Formula	Space group	System	Method	Remark	Result	observed
K$_2$Li$_2$ThO$_4$	#12	(001)-plane biaxial strain: -1.5%	DFT (PBEsol)	-	lowest optical phonon at the zone centre (negative if imaginary) 87.63 cm⁻¹; mean electronic relative permittivity 3.254; long-wavelength refractive index (mean over directions) 1.804	-
YAgNpS$_4$	#74	-	r2SCAN+rVV10 shifted to the HSE06 gap	-	calculated onset above band gap 0.29 eV; onset of direct absorption at 10 per μm 2.79 eV; direct absorption at 589 nm 0.00 per μm; efficiency of an ideal solar cell 0.5 μm thick by direct absorption 9.2 %	-
SrCaTi2O6	Pmc21	at 300 K	r2SCAN meta-GGA	-	frequency below which heat is carried in 100 nm grains (50%) 175 cm-1; frequency below which heat is carried in 100 nm grains (90%) 379 cm-1	-
Zr$_6$CO$_2$	#162	-	r2SCAN meta-GGA	-	energy of formation -1.52 eV/atom	-
C$_{10}$H$_8$N$_{12}$O$_2$Zn$_2$	#15	-	HSE06 hybrid DFT	-	calculated least direct gap 3.70 eV; calculated band gap with spin-orbit coupling 3.70 eV	-
Mg$_3$NbPt$_4$	#123	-	r2SCAN meta-GGA	-	plasma frequency 5.77 eV; rms Fermi velocity 7.50 ×10⁵ m/s; resistivity times mean free path 12.1 ×10⁻¹⁶ Ω m²; lowest plasma frequency 5.45 eV; highest plasma frequency 5.93 eV; resistivity times mean free path along best axis 11.8 ×10⁻¹⁶ Ω m²	-
BeCdSi2As4	I-4	(100) surface, ending in 2 As over BeCdSi2, from the bulk band edges	HSE06 hybrid DFT	-	surface electron affinity 3.54 eV	-
LaNi$_3$Cu$_2$	#191	-	MACE-MPA-0 (machine-learned potential)	-	energy of formation -0.26 eV/atom	formation enthalpy -128.3 kJ/mol (298 K)
melt-quenched amorphous silicon-nitrogen-oxygen (40 at.% Si, 40 at.% N and 20 at.% O)	-	arsenic-for-silicon substitution	HSE06 hybrid DFT	this method missed its lab check in oxides; a learned potential made the glass; only 2 of 6 sites gave a value	standard deviation over sites of the vertical level above valence band (charge -1 to 0) 0.18 eV	-
CdI2-type cobalt(IV) oxide	-	temp. 600 K	r2SCAN+U+rVV10	-	lattice thermal conductivity (a) 93 W/(m K); lattice thermal conductivity (b) 93 W/(m K); lattice thermal conductivity (c) 2.6 W/(m K)	-
PtGeSe (021) surface	#29	Se termination above Pt, half a layer of Ge, Se, Pt, 2 Ge and Se, from the bulk band edges	HSE06 hybrid DFT	-	surface ionization energy 5.54 eV	-
NiAs-type nickel bismuthide	#194	-	r2SCAN meta-GGA	-	electron phonon coupling lambda 0.35; three lowest branches share of lambda 36 %; superconducting temperature 0.00 K; superconducting temperature anisotropic 0.14 K; Sommerfeld coefficient with phonon enhancement 4.2 mJ/(K² mol of formula units); states of both spins at Fermi level 0.66 per eV per atom	superconducting temperature 4.24 K (B81, hexagonal)
BaCa$_4$Ag$_2$	#11	-	r2SCAN meta-GGA	-	mean Bader basin volume (Ba) 37.6 Å³; mean Bader basin volume (Ca) 23.6 Å³; mean Bader basin volume (Ag) 59.1 Å³	-
4Hb-tantalum(IV) sulfide	-	-	r2SCAN+rVV10	the magnetic order is undecided	net moment 0.00 μB/atom	-
NpH$_2$Br	#166	-	r2SCAN+rVV10	-	electron mass (in the ab plane) 7.1 m_e; electron mass (along c) 18 m_e	-
Tl$_3$V$_2$Cl$_7$	#65	-	HSE06 hybrid DFT	-	sizes of the largest moments within atomic spheres (V) 2.46 μB	-
ordered CdTe$_{0.875}$Se$_{0.125}$	#216	vacant cadmium site, lattice site 16e (0.62, 0.62, 0.62), growth environment where the defect forms most readily	r2SCAN+rVV10 with HSE06 band edges	-	formation energy with Fermi level in mid gap 1.31 eV	-
AgNiF3	Pnma	-	r2SCAN+U	-	bulk modulus 103 GPa	-
ZrMoZn$_4$	#216	-	r2SCAN meta-GGA	-	reflectance (450 nm) 51 %; reflectance (550 nm) 51 %; reflectance (633 nm) 53 %; reflectance (650 nm) 53 %	-
CrAu$_4$	#87	-	DFT (PBEsol)	not the ground state	density of states within about 0.2 eV of the Fermi level 0.536 states/eV per atom; spin polarisation near the Fermi level 37.08 %; largest spin moment on one atom 3.490 μB	ordered moment 3.2 μB (Au4X structure, for Cr, literature magnetic measurement)
Eu$_2$Mo$_4$O$_{15}$	#2	-	r2SCAN shifted to the HSE06 gap	-	refractive index at long wavelengths 1.98; electronic permittivity 3.94; refractive index at 589 nm 2.05; birefringence at long wavelengths 0.066; birefringence at 589 nm 0.079; Abbe number 16	-
magnesium orthogermanate (Mg$_2$GeO$_4$)	#62	lithium-for-magnesium substitution, 4a position (0, 0, 0), optimal growth conditions for forming this defect	r2SCAN with HSE06 band edges	further charges may be stable	formation energy with Fermi level at valence band top (charge 0) 1.65 eV; formation energy with Fermi level at valence band top (charge -1) 3.43 eV	-
CeBr$_2$Cl$_6$	#15	-	r2SCAN+rVV10 shifted to the HSE06 gap	-	refractive index at long wavelengths 2.00; electronic permittivity 4.01; refractive index at 589 nm 2.19; birefringence at long wavelengths 0.369; birefringence at 589 nm 0.406; onset of direct absorption at 1 per μm 2.14 eV	-
YRu$_2$P$_2$ (101) surface	#139	P termination above Ru	r2SCAN meta-GGA	-	work function 4.89 eV	-